First-principles data

Within DFT-r2SCAN, InYLa$_4$ in P2$_1$/m is found to have a ΔH$_f$ of -0.21 eV atom⁻¹.

Within DFT-PBEsol, Sr6SnS8 in Fm-3m (on the lattice of Ca6SnS8) (remark: without LO-TO splitting) is found to have a top zone-centre optical mode of 309 1/cm.

Within r2SCAN with HSE06 band edges, the point defect $\mathrm{Lu_{i}}$ in scheelite-type lutetium orthovanadate is found to have a FWHM at 300 K of the luminescence from hole capture by a centre of charge +2 of 0.57 eV.

V$_2$Y$_2$O$_7$ in Fd$\bar{3}$m was studied in DFT-r2SCAN, where its ΔH$_f$ equals -3.26 eV atom⁻¹.

Within r2SCAN+rVV10, ZrCa$_2$S$_4$ in Pnma is found to have a bulk modulus of 65 GPa.

Zn vacancy in BaZnSnS4 in Fdd2 (site 16b at 0.07 0.13 0.21) was studied in DD-RSH-CAM, where its (2-/0) charge transition level above the VBM equals 1.98 eV and its (2-/0) charge transition level below the CBM equals 2.19 eV.

Within DFT-PBEsol, Hf5Pd in P4/mmm is found to have a wavenumber of the lowest-lying optical phonon at the Brillouin zone centre (negative if imaginary) of 54.30 1/cm.

Within r2SCAN+rVV10, the Pt (111)–Pd$_2$Si (10$\bar{1}$1) (Fe2P type) interface is found to have an interfacial distance of 1.83 Å.

Ga$_5$Rh$_6$Ni in Immm was studied in DFT-r2SCAN, where its ΔH$_f$ equals -0.65 eV atom⁻¹.

Within HSE06 + SOC, holes in Ba3Ga3NbSi2O14 in P321 is found to have a Seebeck coefficient (1e+18 cm⁻³ doping, 900 K) of 814 uV/K, a Seebeck coefficient (1e+19 cm⁻³ doping, 900 K) of 616 uV/K, a Seebeck coefficient (1e+20 cm⁻³ doping, 900 K) of 418 uV/K and a Seebeck coefficient (1e+21 cm⁻³ doping, 900 K) of 221 uV/K.

The point defect $\mathrm{H_{i}}$ in lanthanum-hafnium-oxygen glass (18.2 at.% La, 18.2 at.% Hf and 63.6 at.% O) (mean over sites) was studied in DFT-r2SCAN (remark: the same calculation in HSE06 failed its lab check; a learned potential made the glass), where its (0/+) charge transition level above the VBM equals 3.79 eV, its (-/0) charge transition level above the VBM equals 1.83 eV and its (-/+) charge transition level above the VBM equals 2.81 eV.

Sn$_3$TeSe$_8$ in R$\bar{3}$m was studied in r2SCAN+rVV10 (remark: without LO-TO splitting), where its top zone-centre optical mode equals 248 1/cm.

VBO$_4$ in I$\bar{4}$ (temperature: 300) was studied in Boltzmann equation in the hybrid HSE06, where its mean relative phonon linewidth at 300 K (HSE06) equals 17.1 %.

Within PBE+U, rutile manganese(II) fluoride is found to have a ΔH$_f$ of -3.03 eV atom⁻¹. Experimentally, it has a formation enthalpy of -189 kcal/mol, or -2.73 eV/atom (single crystal, 298 K).

In$_2$CaBa$_2$P$_4$ in C2/m (at 600 K) was studied in r2SCAN+rVV10, where its 3rd-order/2nd-order force ratio in percent for thermal displacements with classical statistics equals 28, its four-phonon scattering as a percentage of all scattering of heat-carrying phonons equals 14 and its 100 × κ$_C$/(κ$_P$ + κ$_C$) equals 14.

chalcopyrite magnesium silicon phosphide (on the r2SCAN structure) was studied in CAM-B3LYP, where its theoretical E$_{gap}$ equals 4.77 eV. As measured, it has a band gap of 2.34 eV (chalcopyrite, UV-vis-NIR transmittance).

The (110) surface of MnFeO$_4$B in Pnma (outermost layer a half-occupied layer of O, subsurface O, from the bulk band edges) was studied in DFT-HSE06, where its surface EA equals 3.66 eV.

Within DFT-r2SCAN, Ga$_3$Pd$_2$RuMg$_3$ in P$\bar{6}$2m is found to have a theoretical E$_{gap}$ of 0.00 eV.

The point defect $\mathrm{Si_{i}}$ in Bi$_2$Si$_3$O$_9$ in P6$_3$/m was studied in r2SCAN with HSE06 band edges, where its (3-/2-) charge transition level above the VBM equals 4.83 eV and its (3-/2-) charge transition level below the CBM equals 0.25 eV.

Within r2SCAN+rVV10, V$_3$Ti$_2$P$_5$ in P6$_3$/mmc is found to have a magnetic moment of 0.00 Bohr magnetons per atom.

amorphous Hf56Ta39Si5 oxide was studied in r2SCAN+rVV10 (remark: a learned potential made the glass), where its material density equals 8.343 g/cm3, its E equals 122.254 GPa, its mean number of nearest neighbours around a cation equals 5.973, its avg. bond length equals 2.042 Å and its energy of formation ΔE$_f$ equals -3.385 eV atom⁻¹.

Within DFT-r2SCAN, CaBiVO5 in P-1 is found to have a stiffness matrix element C$_{44}$ of 30.1 GPa, a stiffness matrix element C$_{55}$ of 43.3 GPa, a stiffness matrix element C$_{66}$ of 24.3 GPa, a stiffness matrix element C$_{14}$ of -0.7 GPa, a stiffness matrix element C$_{15}$ of 5.0 GPa and a stiffness matrix element C$_{16}$ of -9.5 GPa.

InMg$_2$LiSb$_4$ in Pc was studied in DFT-r2SCAN, where its magnetic moment equals 0.00 Bohr magnetons per atom.

Within DFT-r2SCAN, BiGa$_2$Sb$_2$ in P3m1 is found to have a D$_{calc}$ of 6.44 g/cm3, an atomisation energy per atom of 2.77 eV atom⁻¹ and a DOS(E$_F$) of 0.10 per eV per atom.

Ir$_2$Hf in I4$_1$/amd was studied in DFT-r2SCAN, where its absorptive part of the interband relative permittivity at 3 eV equals 23 and its absorptive part of the interband relative permittivity at 5 eV equals 15.

DySmTl$_2$S$_4$ in P2/m was studied in r2SCAN+rVV10 (remark: 4f levels left out), where its E$_{hull}$ equals 2 meV/atom, its D$_{calc}$ equals 6.72 g/cm3 and its ΔE$_f$ with SOC equals -1.685 eV atom⁻¹.

Within DFT-r2SCAN, calcium metagermanate perovskite in Pnma is found to have a frequency of the strongest Raman-active phonon of 337 1/cm, a percent area of the most intense Raman band of 29, a Raman scattering efficiency of the most intense mode of 24 ×10⁻⁹ per cm per sr, a total Raman scattering efficiency of 84 ×10⁻⁹ per cm per sr and an average high-frequency dielectric constant ε$_∞$ of 4.08.

NiSc in Cmcm was studied in DFT-r2SCAN, where its 450 nm reflectance equals 49 %, its 550 nm reflectance equals 55 %, its 633 nm reflectance equals 54 % and its 650 nm reflectance equals 55 %.

Within DFT-r2SCAN, the point defect $\mathrm{V_{Zn}}^{×}$ in Zn$_4$OS$_3$ in P$\bar{4}$3m (Zn-rich) is found to have a change in total magnetization of 0.0 μ_B.

ZrLaF$_7$ in P2$_1$ was studied in DFT-r2SCAN (remark: signs depend on the cell's orientation), where its electronic term of the EO tensor element r$_{22}$ equals 0.10 pm/V, its electronic term of the EO tensor element r$_{32}$ equals -0.01 pm/V, its electronic term of the EO tensor element r$_{52}$ equals -0.04 pm/V, its electronic term of the EO tensor element r$_{43}$ equals -0.01 pm/V, its electronic term of the EO tensor element r$_{61}$ equals -0.04 pm/V and its electronic term of the EO tensor element r$_{63}$ equals -0.04 pm/V.

Within r2SCAN+rVV10 with HSE06 band edges, the point defect $\mathrm{Ac_{Cs}}$ in ZrAc$_2$Cs$_2$Se$_6$ in C2/m (remark: further charges may be stable) is found to have a FWHM at 300 K of the luminescence from hole capture by a centre of charge +1 of 0.37 eV.

BaRu2O6 in P-31m was studied in DFT-r2SCAN, where its average on-site force constant of Ba equals 75 N/m, its average on-site force constant of Ru equals 537 N/m and its average on-site force constant of O equals 199 N/m.